Calculated properties

Al2Te2Se [Imm2, no. 44] | r²SCAN+rVV10 and r²SCAN | mean longitudinal polar phonon: 33 meV
CaMg4Au [Pmma, no. 51], (001) face, outermost layer Ca, subsurface 2 Mg | r²SCAN | tensile surface stress averaged over directions: 0.5 N/m
Ni5Cu7 [C2/m, no. 12] | r²SCAN | volume: 11.0 Å³ per atom
Sc2Fe3Si5 [P4/mnc, no. 128], neutral Fe vacancy defect, Wyckoff position 8h (0.36, 0.62, 0), in the Fe-rich limit | r²SCAN | formation energy: 1.91 eV
tetradymite-type Hf2PTe2 [R-3m, no. 166] | r²SCAN+rVV10 | electrons per atom (filled shells, Hf 5d): 3.1 | electrons per atom (filled shells, P 3p): 3.8 | band centre from the Fermi level (filled shells, P 3p): -4.38 eV | electrons per atom (filled shells, Te 5s): 1.8 | band centre from the Fermi level (filled shells, Te 5s): -11.12 eV | electrons per atom (filled shells, Te 5p): 4.3
Rb2AuI5 [I4mm] | r²SCAN+rVV10 | nearest neighbours (Au–I): 2.69 Å | nearest neighbours (Rb–I): 3.80 Å
BaPt2Ga5 [Immm, no. 71] | r²SCAN | permittivity at 633 nm (ε1): -11 | permittivity at 633 nm (ε2): 24
baddeleyite-type HfO2, Ca incorporated on the Hf sublattice adjacent to N incorporated on the O sublattice | HSE06 | metastable transition level above valence band (0/-1): 2.52 eV | metastable transition level below conduction band (0/-1): 3.17 eV | metastable transition level above valence band (-1/-2): 2.36 eV | metastable transition level below conduction band (-1/-2): 3.32 eV
BaV2O6 [P-31m, no. 162] | r²SCAN + SOC | undoped Seebeck coefficient (a, 900 K): -163 μV/K | undoped Seebeck coefficient (c, 900 K): 1190 μV/K
Sc4GeSe3 [R-3m, no. 166] | r²SCAN+rVV10 | bulk modulus: 85 GPa
single-layer zirconium triselenide supported on ruthenium (11-20) | r²SCAN+rVV10 with HSE06 band edges (remark: the sheet didn't stay whole; this method failed a lab check: a barrier's change between two contacts, against spectra) | electron barrier: 0.209 eV | hole barrier: 1.015 eV
CsAgBr2 [P4/nmm] | r²SCAN+D3(BJ)-ATM | volume: 35.2 Å³ per atom [measured: CsAgBr2 (Cmcm): volume 33.86 Å³/atom (diffraction)]
Rb2Sc2HfS6 [C2/m, no. 12] | r²SCAN+rVV10 | electron density of states mass: 1.7 m_e | effective density of conduction states at 300 K: 5.4e+19 per cm³ | distance to the next conduction band: 0.29 eV | hole mass: 0.70 m_e | hole density of states mass: 2.0 m_e | effective density of valence states at 300 K: 6.9e+19 per cm³
Li5V7O12 [P1] | r²SCAN+U | formation energy: -2.43 eV per atom
YBiCu2O2Se2 [P4mm] | r²SCAN | shear modulus: 37.3 GPa | Young's modulus: 98.1 GPa | Poisson ratio: 0.31 | density: 7.59 g/cm³ | hydrostatic bulk modulus: 86.2 GPa | universal anisotropy index: 0.45
Ag2Cu3 [I4/mmm] | PET-MAD-S 1.6 (machine-learned potential) | lowest optical phonon at the zone centre (negative if imaginary): 79.43 cm⁻¹
Pd8Al17Si4 [I41/a] | r²SCAN | bulk modulus: 123 GPa
Pb2(HF2)F3 [Cmcm, no. 63] | r²SCAN+rVV10 shifted to the HSE06 gap | refractive index at long wavelengths: 1.55 | electronic permittivity: 2.41 | refractive index at 589 nm: 1.58 | birefringence at long wavelengths: 0.023 | birefringence at 589 nm: 0.027 | Abbe number: 34
Mn2PdO6 [P-31m, no. 162] | r²SCAN+U+rVV10 shifted to the HSE06 gap | onset of direct absorption at 1 per μm: 3.41 eV | calculated onset above band gap: 0.24 eV | onset of direct absorption at 10 per μm: 3.62 eV | direct absorption at 589 nm: 0.00 per μm | efficiency of an ideal solar cell 0.5 μm thick by direct absorption: 1.5 %
SrCuSbOSe2 [P21/m] | r²SCAN | electron Frohlich coupling: 1.67 | electron polaron binding: 40 meV | mean longitudinal polar phonon: 23 meV
Al5Rh3O12 [R3, no. 146] | r²SCAN | shear modulus: 129 GPa | Young's modulus: 330 GPa
RbYCdCl6 [P-31c, no. 163] | r²SCAN+rVV10 shifted to the HSE06 gap | refractive index at long wavelengths: 1.67 | electronic permittivity: 2.78 | refractive index at 589 nm: 1.69 | birefringence at long wavelengths: 0.014 | birefringence at 589 nm: 0.016 | Abbe number: 40
La3YO6 [R-3, no. 148], H at an interstitial site | HSE06 | transition level above valence band (+1/-1): 3.40 eV | transition level below conduction band (+1/-1): 1.99 eV
Ba3Sb2 [I-42d, no. 122] | r²SCAN+rVV10 shifted to the HSE06 gap | refractive index at long wavelengths: 3.11 | electronic permittivity: 9.68 | refractive index at 589 nm: 3.99 | birefringence at long wavelengths: 0.187 | birefringence at 589 nm: 0.025 | onset of direct absorption at 1 per μm: 0.77 eV
L12 NbIr3, (100) face, outermost layer a half layer of Ir, subsurface NbIr | r²SCAN | tensile surface stress averaged over directions: 2.3 N/m
MgSnF6 [R-3, no. 148], p-type carriers | r²SCAN + SOC (remark: The holes are so heavy that they may hop rather than move in bands, which the calculation assumes) | Seebeck coefficient at 600 K (doping 1e+18 per cm³): 908 μV/K | Seebeck coefficient at 600 K (doping 1e+19 per cm³): 709 μV/K | Seebeck coefficient at 600 K (doping 1e+20 per cm³): 511 μV/K | Seebeck coefficient at 600 K (doping 1e+21 per cm³): 312 μV/K
In0.125Al0.5625Ga0.3125N/gallium nitride heterojunction grown on GaN(0001) | HSE06 + SOC (remark: this method failed a lab check: barrier for holes) | hole barrier from the first layer into the second: -0.314 eV
MnGe [P63/mmc, no. 194], (10-10) face | r²SCAN | surface energy: 1.25 J/m²
sarcopside Fe3(PO4)2 | HSE06 | sizes of the largest moments within atomic spheres (Fe): 3.50 μB
TlMgAlCl6 [P312, no. 149] | HSE06 | lowest optical phonon at the zone centre (negative if imaginary): 38.82 cm⁻¹
Dy2Fe2Si2C [C2/m, no. 12] | r²SCAN | nearest neighbours (Fe–C): 1.79 Å | nearest neighbours (Fe–Si): 2.30 Å | nearest neighbours (Dy–C): 2.57 Å
SrNbSbO6 [P-31c] | r²SCAN | bulk modulus: 99 GPa